ZnSnCl6 (space group R-3) (+3% biaxial strain in the (0001) plane) was studied in WC, where its calculated E_g (direct) equals 1.715 eV. VF4 (space group Pbam) was studied in r2SCAN+U+rVV10 shifted to the HSE06 gap, where its direct optical absorption onset E_onset at 1 μm⁻¹ equals 4.15 eV, its calculated E_onset − E_g equals 0.15 eV, its direct optical absorption onset E_onset at 10 μm⁻¹ equals 6.26 eV, its linear absorption coefficient (direct transitions, 589 nm) equals 0.00 per μm and its ideal solar conversion efficiency of a 0.5 micron thick PV cell without phonon-assisted absorption equals 0.0 %. Within PET-OMat-S+D3(BJ) (machine-learned potential), a 2D form of Hf2ZrS4Se2 (space group Cm) (1L nanosheet) is found to have a cleavage energy of 0.40 J/m2. In experiments on Pb4Fe3O8Cl (P4/mmm), the ordered moment is 3.94 μB (for Fe, 10 K, neutron powder diffraction). hematophanite (Pb4Fe3O8Cl) was studied in DFT-HSE06, where its maximum absolute site-projected moment within Fe spheres equals 3.94 μB and its maximum absolute site-projected moment within O spheres equals 0.13 μB. Cs2NaCuF6 (space group Fm-3m) was studied in r2SCAN shifted to the HSE06 gap, where its direct optical absorption onset E_onset at 10 μm⁻¹ equals 4.64 eV, its linear absorption coefficient (direct transitions, 589 nm) equals 0.00 per μm and its ideal solar conversion efficiency of a 0.5 micron thick PV cell without phonon-assisted absorption equals 0.0 %. The (110) surface of Mg2STe (space group I-42d) (10.7 Å film) was studied in DFT-PBEsol, where its surface ionisation energy equals 5.85 eV. La3CBi (space group Cmmm) was studied in r2SCAN+rVV10, where its n(La 5d) per atom summed over filled states equals 2.1, its n(La 4f) per atom summed over filled states equals 0.2, its occupied La 4f band center relative to the Fermi level equals -1.59 eV, its n(C 2p) per atom summed over filled states equals 3.1, its occupied C 2p band center relative to the Fermi level equals -1.91 eV and its n(Bi 6s) per atom summed over filled states equals 1.6. YOS (space group Cmce) was studied in r2SCAN shifted to the HSE06 gap, where its RI (long-wavelength limit) equals 2.31, its electronic contribution to the dielectric constant equals 5.34, its n(589 nm) equals 2.40, its long-wavelength refractive-index anisotropy equals 0.309, its birefringence value (Δn) at λ = 589 nm equals 0.365 and its direct optical absorption onset E_onset at 1 μm⁻¹ equals 3.15 eV.